cubic KLiBaCaH₆ (F4̄3m); an estimate of Ce³⁺'s light (r2SCAN+U ΔSCF and a learned potential's force constants, scaled to measurement) (remark: in a strongly distorted host); est. Ce(III) 5d-to-4f transition energy in emission: 1.33 eV
monoclinic K₃GdSc₂O₆ (C2/m); an estimate of Ce³⁺'s light (PBEsol ΔSCF and a learned potential's force constants, scaled to measurement); est. Ce(III) 5d-to-4f transition energy in emission: 1.93 eV
LaB3O6 (C2/c); an estimate of Ce³⁺'s light (r2SCAN+U ΔSCF and a learned potential's force constants, scaled to measurement); est. Ce(III) 5d-to-4f transition energy in emission: 4.27 eV